[r²SCAN+rVV10] LaY₃As₄ (space group Cmmm): bulk elastic modulus = 80 GPa
[DFT (r2SCAN)] ScTiMn₄ (space group F4̄3m) (remark: doubtful): density of states N(E) averaged over approximately EF ± 0.4 eV = 0.818 states/eV per atom, spin polarization near EF = 25.55 %, max. atomic spin moment ms = 1.444 Bohr magnetons
[hybrid DFT (HSE06)] olivine-type MgAl₂S₄: theoretical band gap = 4.06 eV; vs experimental value: optical gap = 4.33 eV (at 13 K, by optical absorption, on a single crystal)
[r²SCAN+rVV10] FeTe₂ (100) (space group Pa3̄): surface energy σ = 0.51 J m⁻²